First-principles data

* trigonal ordered Sc₀.₅Ga₀.₅N in P3m1: r2SCAN+rVV10 volume per atom 11.6 Å³ per atom
* cubic B3 N4 Sc1 in P-43m: r²SCAN volume per atom 7.8 Å³ per atom
* cubic H4 Li2 Zn1 in Fd-3m: r²SCAN volume per atom 8.6 Å³ per atom
* MAB phase Mo₂AlB₂ in Cmmm: r²SCAN volume per atom 11.1 Å³ per atom
* tetragonal Ag2 Cs1 Sb2 in I4/mmm: r²SCAN volume per atom 29.2 Å³ per atom
* trigonal ordered Ta₀.₅Nb₀.₅C in P-3m1: GGA-PBE volume per atom 11.9 Å³ per atom
* monoclinic B2 Li3 O6 Sc1 in C2: r²SCAN volume per atom 9.4 Å³ per atom; vs lab value: B2 Li3 O6 Sc1 (P21/c): volume = 9.69 Å³/atom (293 K, diffraction)
* hcp Re in P6₃/mmc: GGA-PBE volume per atom 14.9 Å³ per atom; vs lab value: volume = 14.71 Å³/atom (diffraction)
* tetragonal C1 Ge1 Si2 in P-4m2: GFN1-xTB (tight binding) volume per atom 16.3 Å³ per atom
* fluorite-type PtAl₂: PBE+rVV10L volume per atom 17.4 Å³ per atom; vs lab value: volume = 17.20 Å³/atom (diffraction)
* monoclinic Pd1 Se1 Te1 in C2/m: SevenNet-l3i5 (machine-learned potential) volume per atom 22.9 Å³ per atom
* cubic Ca1 Cl2 in Fm-3m: GGA-PBEsol volume per atom 24.2 Å³ per atom; vs lab value: Ca1 Cl2 (Pnnm): volume = 28.09 Å³/atom (diffraction)
* D011 NiAl₃: GGA-PBE volume per atom 14.7 Å³ per atom
* trigonal B1 N1 Zn8 in P3m1: r²SCAN volume per atom 14.0 Å³ per atom
* hexagonal Cd1 K1 P1 in P6₃/mmc: r²SCAN volume per atom 27.8 Å³ per atom
* NiAs-type MgS: PET-OMat-S (machine-learned potential) volume per atom 18.0 Å³ per atom; vs lab value: MgS (Fm-3m): volume = 17.61 Å³/atom (diffraction)